We ran r2SCAN on Fe7Zn intermetallic (Fm-3m) and found that its unscreened free-carrier plasma energy ħω_p is 5.01 eV, its first (lowest) plasmon energy is 12.60 eV, its −ε1/ε2 at 633 nm is 0.39, its solar absorptance at zero transmittance is 34 %, its fraction of daylight transmitted by a 10-nm-thick film is 25 % and its average interband ε₂ between 800 and 2500 nm is 49.

When Sb3O4F (Cc) is calculated with r2SCAN+rVV10 shifted to the HSE06 gap, the zero-frequency electronic refractive index is 2.08, the electronic contribution to the dielectric constant is 4.32, the refractive index at 589 nm is 2.16, the Δn(λ → ∞) is 0.119, the double refraction for 589 nm light is 0.143 and the Abbe number is 19.

We ran HSE06 on La3CuO2S3 (Pnma) and found that its cell length a is 14.043 Å, its cell parameter along the b axis is 3.934 Å and its unit-cell parameter c is 12.549 Å. In the lab, it shows a = 14.032, b = 3.934, c = 12.521 Å (diffraction, on the paper's own axes).

We ran HSE06 + spin-orbit coupling on holes in Ti(AsO4)F (C2/c) and found that its Seebeck coefficient α for a doping density of 1e+18/cm³ at 600 K is 744 μV K⁻¹, its Seebeck coefficient α for a doping density of 1e+19/cm³ at 600 K is 546 μV K⁻¹, its Seebeck coefficient α for a doping density of 1e+20/cm³ at 600 K is 350 μV K⁻¹ and its Seebeck coefficient α for a doping density of 1e+21/cm³ at 600 K is 171 μV K⁻¹.

When the scandium nickel silicide Sc2NiSi2 (P4/mbm) is calculated with r2SCAN, the volume-normalized absorption cross section of a small nanosphere in water (400–700 nm) is 12 μm²/μm³ and the volume-normalized absorption cross section of a small nanosphere in water (700–1350 nm) is 4.9 μm²/μm³.

We ran r2SCAN on YScRuRh intermetallic (F-43m) and found that its volume is 18 Å³/atom.

We ran r2SCAN on AlPSeS3 (P1) (T/K = 300) and found that its phononic part of the thermal conductivity is 6.4 W/m·K, its isotopically pure lattice thermal conductivity is 6.5 W/m·K, its phonon thermal conductivity for a grain size of 100 nm is 3.9 W/m·K, its phonon thermal diffusivity is 4.4 mm²/s, its heat capacity at constant volume (Cv) is 1.47 MJ/(m³ K) and its heat-capacity-weighted mean anharmonic linewidth relative to frequency (%) is 0.85.

We ran r2SCAN on LaMg2Cu intermetallic (Cmcm) and found that its spectral width of the indefinite-permittivity range is 0.00 eV and its average interband ε₂ between 800 and 2500 nm is 40.

When Cs2HgTeBr6 (Fm-3m) is calculated with r2SCAN+rVV10, the highest Br NQR frequency is 144 MHz.

When Sr2CuO2F (R-3m) is calculated with r2SCAN, the distance to the convex hull is 92 meV/atom, the cohesive energy is 4.96 eV per atom and the volumetric mass density is 4.39 g/cm3.

We ran r2SCAN on HgTl2Pb2 intermetallic (I4/mmm) and found that its electric field gradient Vzz at Tl is 1.33 ×10²¹ V/m², its (Vxx − Vyy)/Vzz at the Tl site is 0.00, its electric field gradient Vzz at Pb is -10.5 ×10²¹ V/m² and its (Vxx − Vyy)/Vzz at the Pb site is 0.00.

When VNbO4 (C2/c) is calculated with PET-OMat-S (machine-learned potential), the volume is 11 Å³/atom.

When scheelite-type BaMoO4 is calculated with derived from r2SCAN and from the RPA on formation and cohesion (on r2SCAN's orbitals), the random-phase approximation energy of formation relative to the DFT value is 0.111 eV per atom.

When La2MgTcO6 (C2/m) is calculated with r2SCAN, the hole effective mass at 6° from the a* axis is 2.6 mₑ, the hole effective mass at 6° from the c axis is 5.5 mₑ and the effective hole mass parallel to b is 5.8 mₑ.

When the magnesium zinc selenide MgZnSe2 (Pnma) is calculated with r2SCAN+rVV10, the Zn 3d orbital occupancy per atom is 10, the mean energy of the filled zinc 3d states measured from the valence band edge is -6.02 eV, the Se 4p orbital occupancy per atom is 5.3 and the mean energy of the filled selenium 4p states measured from the valence band edge is -1.80 eV.

We ran PBEsol+DMFT at 600 K on CrTi2O5 (P-1) and found that its magnetic-ion PDOS normalized to the total DOS at the poorer DMFT gap edge (0 when the gap is absent or determined by a wide band) is 55 %.

When Sr2Ag3ZnAl4 intermetallic (P-4m2) is calculated with r2SCAN, the minimum silver–aluminum bond distance d_min is 2.62 Å, the minimum zinc–aluminum bond distance d_min is 2.62 Å and the minimum strontium–silver bond distance d_min is 3.42 Å.

When the vanadium bromide VBr3 (P-1) is calculated with HSE06, the max. abs. magnetic moment per V atom (within atomic spheres) is 1.84 μ_B.

We ran r2SCAN on LaYMg (C2/m) and found that its formation enthalpy is 0.0 eV per atom.

When CaPtO3 (110) [Cmcm] with a Gd2O3 (110) [Ia-3] overlayer is calculated with r2SCAN+rVV10, the work of separation is 2.20 J/m², the shortest film–substrate distance is 2.02 Å and the interface dipole (ID) is -2.04 eV.

When the cesium neodymium sulfide CsNdS2 (P63/mmc) is calculated with r2SCAN+rVV10 (remark: without LO-TO splitting), the top zone-centre optical mode is 280 cm-1.

When MoSi2-type Zr2Pd (I4/mmm) is calculated with r2SCAN, the ρ(300 K) is 21 μΩ-cm.

We ran r2SCAN on Hf4ZnC2S (P-6m2) and found that its volume is 16 Å³/atom.

We ran r2SCAN+rVV10 on C2H3ClOS (Pnma) and found that its absolute value of eQV_zz/h at the sulfur nucleus is 33.0 MHz, its highest S NQR frequency is 18.8 MHz, its electric field gradient Vzz at Cl is 31.2 ×10²¹ V/m², its (Vxx − Vyy)/Vzz at the Cl site is 0.16, its absolute value of eQV_zz/h at the chlorine nucleus is 61.7 MHz and its highest Cl NQR frequency is 31.0 MHz.